DFT results

At the PBEsol level, monoclinic Al3MoVSi in Pc shows a formation energy of -0.30 eV per atom.

At the r2SCAN level, tetragonal Al3ZnCu4La2 in P-4m2 shows a formation energy of -0.35 eV per atom.

According to r2SCAN, rhombohedral HfSm3Na3S8 in R-3m has a formation energy of -2.05 eV per atom.

At the PBEsol level, orthorhombic Nb4TiTa4 in Fmmm shows a formation energy of 0.02 eV per atom.

At the r2SCAN level, trigonal AlInNSb in P3m1 shows a formation energy of -0.11 eV per atom.

At the WC level, tetragonal AgBaGe in P4/nmm shows a formation energy of -0.44 eV per atom.

According to r2SCAN+rVV10, Li3Ba4H10 in I4/mmm has a formation energy of -0.60 eV per atom.

At the r2SCAN level, tetragonal Au6CuMg in P4/mmm shows a formation energy of -0.21 eV per atom.

At the LDA level, YGe2 in I4/mmm (remark: doubtful: it includes the strain energy of another functional's geometry) shows a formation energy of -0.46 eV per atom.

According to r2SCAN, hexagonal InAu2Y in P63/mmc has a formation energy of -0.77 eV per atom.

When Cr2Nb (Fd-3m) is measured, the formation enthalpy is -0.072 eV/atom (298 K). At the r2SCAN+D3 level, cubic Laves phase Cr2Nb shows a formation energy of 0.14 eV per atom.

At the vdW-DF2 level, orthorhombic Al2Ru in Pnma shows a formation energy of -0.62 eV per atom.

According to r2SCAN, orthorhombic CuBi3SrS6 in Pmc21 has a formation energy of -0.78 eV per atom.

Experiment gives Cu3Pt (Pm-3m) a formation enthalpy of -43.2 kJ/mol. At the revPBE+D3 level, L12 Cu3Pt shows a formation energy of -0.12 eV per atom.

According to r2SCAN, tetragonal Fe2LaGeSi in I4mm has a formation energy of -0.46 eV per atom.

At the r2SCAN+U+rVV10 level, tetragonal WCs2Br2Cl4 in I4/mmm shows a formation energy of -1.61 eV per atom.